Simulation summary

* dichromium pentoxide (Cr2O5) [No. 1]: r2SCAN+U density 2.64 g/cm³, energy above competing phases 176 meV/atom
* niobium arsenide (NbAs) [No. 109]: PET-OMAD-S (machine-learned potential) (remark: without LO-TO splitting) highest zone-center phonon 272 cm⁻¹; vs measured: highest zone-centre phonon 275 cm⁻¹ (body-centred tetragonal, non-centrosymmetric (C4v), single crystal, 300 K, Raman spectroscopy)
* NbRuNiSi2 [No. 119]: DFT (PBEsol) bulk modulus 217 GPa
* lithium zinc nitride (LiZnN) [No. 216], (111)-plane biaxial strain: +1.5%: DFT (PBEsol) lowest optical phonon at the zone centre (negative if imaginary) 316.0 cm⁻¹, mean lattice thermal conductivity at 300 K 12.79 W/(m K), lattice thermal conductivity across the c axis at 300 K 12.51 W/(m K), lattice thermal conductivity along the c axis at 300 K 13.36 W/(m K), mean lattice thermal conductivity at 300 K with a single isotope of each element 14.49 W/(m K)
* zincblende cadmium sulphide [No. 216], under 2 GPa pressure: Stillinger-Weber (force field) volume 24.1 Å³ per atom; vs measured: CdS (F-43m) at ambient pressure: volume 24.81 Å³/atom (diffraction)
* CsCo2Cl5 [P31m]: r2SCAN+U+rVV10 fit to orders magnon bandwidth by the fit to orders 8 meV, Curie-Weiss temperature by the fit to orders -43 K, magnon speed by the fit to orders 3.2 km/s
* TlSbF6 [R-3m]: DFT (r2SCAN) density 5.46 g/cm³, energy above competing phases 6 meV/atom, cohesive energy 3.71 eV/atom
* Ni2ZrAl [No. 194]: the learned potential PET-OMATPES, at its own relaxed structure and not DFT's volume, as a learned potential alone relaxes it 14.33 Å³ per atom, formation energy, as a learned potential alone relaxes it -0.623 eV per atom, energy above rivals, as a learned potential alone relaxes it -23 meV per atom
* NbMoS4 [P-6m2]: rVV10 volume 19.3 Å³ per atom
* Cs2NaSbCl6 double perovskite: DFT (r2SCAN) electronic permittivity by r2SCAN 3.08
* Mn2Co4GaP [No. 166]: DFT (r2SCAN) magnetic moment 1.25 μB per atom
* Rb3PSe4 [No. 161], temperature: 300: Boltzmann equation in PET-MAD, on a structure that the potential relaxed and DFT didn't share of the lattice thermal conductivity that is tunnelling between modes at 300 K by the Boltzmann equation in a learned potential 53 %, share of the heat-carrying phonons' scattering that is by four-phonon collisions at 300 K by the Boltzmann equation in a learned potential 22 %, free path beyond which half of the heat is carried at 300 K by the Boltzmann equation in a learned potential 1.3 nm
* Sb2O2(CO3) [No. 20]: r2SCAN+rVV10 (remark: without LO-TO splitting) highest zone-center phonon 1431 cm⁻¹
* hexagonal zinc telluride [No. 186], under 3 GPa pressure: DFT (PBEsol) elastic constant C13 39.80 GPa, elastic constant C33 115.7 GPa, elastic constant C44 19.14 GPa, Poisson's ratio (Hill average) 0.335, longitudinal speed of sound in a polycrystal 3.962 km/s, transverse speed of sound in a polycrystal 1.975 km/s; vs measured: ZnTe (F-43m) at ambient pressure: Poisson's ratio 0.3 (isotropic average of measured elastic constants), longitudinal speed of sound 3.8 km/s (298 K)
* CaO [P63/mmc]: hybrid DFT (HSE06) calculated band gap 5.36 eV; vs measured: CaO (Fm-3m): band gap 6.9 eV (direct, optical)
* rock-salt RaSe [Fm-3m]: r2SCAN+rVV10 density 6.43 g/cm³, cohesive energy 4.44 eV/atom; vs measured: density 6.43 g/cm³